Ag3Cd3Ga11Te20 (space group R3), temperature: 300
functional: Boltzmann equation in r2SCAN+rVV10
Tr(κL)/3 at room temperature from DFT (r2SCAN) and the Boltzmann transport equation: 0.39 W/(m K)
minimum over directions of the lattice thermal conductivity κl at room temperature from r2SCAN Boltzmann transport: 0.38 W/(m K)
κL,max/κL,min at room temperature (r2SCAN, BTE): 1.11
r2SCAN+vdW average phonon linewidth-to-frequency ratio at room temperature: 3.6 %
coherence fraction κC/(κP + κC) at room temperature in vdW-corrected r2SCAN: 33 %

W2C3 (space group P6_3/mmc)
functional: rVV10
formation energy: 0.6 eV atom⁻¹

LaAgIn3 (space group C2/m)
functional: r2SCAN
Re(ε) at 633 nm: -9.9
imaginary part of the dielectric function at 633 nm: 28

Sr3Hg2H4 (space group I4/mmm), (105) facet
functional: r2SCAN
work function Φ: 2.7 eV

BaAl2(P2O7)2 (space group P-1)
functional: r2SCAN
elastic stiffness constant C45: 0.8 GPa
elastic stiffness constant C46: -1.2 GPa
elastic stiffness constant C56: -2.7 GPa

Sr2CaRuO6 (space group I4/m)
functional: HSE06
lowest ω_opt(Γ) (< 0 if imaginary): -48.02 1/cm

YV2Ru2 (space group I4/mmm)
functional: r2SCAN
absorptive part of the interband relative permittivity at 3 eV: 23
absorptive part of the interband relative permittivity at 5 eV: 12

Cs7Au4F (space group C2/m)
functional: r2SCAN
number of interstitial electrons per formula unit: 0.13

thortveitite (Sc2Si2O7) (space group C2/m)
functional: first-order quasi-harmonic phonons in HSE06 (with r2SCAN's k-mesh correction)
vibrationally corrected HSE06 volume V at room temperature: 11.57 Å³/atom
degree of cancellation of the positive part of the thermal expansion by negative-γ phonon modes at room temperature with the HSE06 hybrid functional: 24 %
observed: volume 11.47 Å³/atom (diffraction)

Mg3Au4In (space group P4/mmm)
functional: r2SCAN
remark: metallic, and in good metals electrons carry most of the heat
Pugh's ductility index (B/G): 3.51
vl: 3.43 km s⁻¹
transverse sound velocity: 1.56 km s⁻¹
average sound velocity: 1.75 km s⁻¹
TD: 199 K
minimum lattice thermal conductivity κ_min: 0.53 W/(m K)

Mg6RhBi2 (space group Immm)
functional: r2SCAN+rVV10
average Bader charge of Mg: 1.46 e
average Bader charge of Rh: -4.21 e
average Bader charge of Bi: -2.27 e

InGa2Sn (space group P4/mmm)
functional: r2SCAN
4p orbital population per Ga atom (occupied states): 1.7
occupied Ga 4p band center relative to the Fermi level: -3.95 eV
5s orbital population per Sn atom (occupied states): 1.5
occupied Sn 5s band center relative to the Fermi level: -6.48 eV
5p orbital population per Sn atom (occupied states): 2.2
occupied Sn 5p band center relative to the Fermi level: -3.50 eV

η-phase (Nb3Ni2Si)
functional: r2SCAN
electron-phonon coupling parameter λep: 0.68
proportion of the total e-ph coupling strength λ carried by the three lowest-lying branches: 19 %
Tc: 3.7 K
anisotropic superconducting transition temperature: 4.0 K
superconducting transition temperature from the McMillan formula: 4.1 K
Allen–Dynes Tc: 4.2 K

Fe7Ir (space group I4/mmm), (100) facet, 10.1 Å thin film
functional: PBEsol
specific surface energy: 2.8 J/m²

Co6BP (space group C2)
functional: r2SCAN
cobalt 3d density of states at the Fermi energy per eV per cobalt atom: 0.67
boron 2p density of states at the Fermi energy per eV per boron atom: 0.14
phosphorus 3p density of states at the Fermi energy per eV per phosphorus atom: 0.19

HgBeS2 (space group I-42d), (102) surface, ending in S over Hg2Be2S2
functional: r2SCAN
mean in-plane tensile surface stress: 0.1 N/m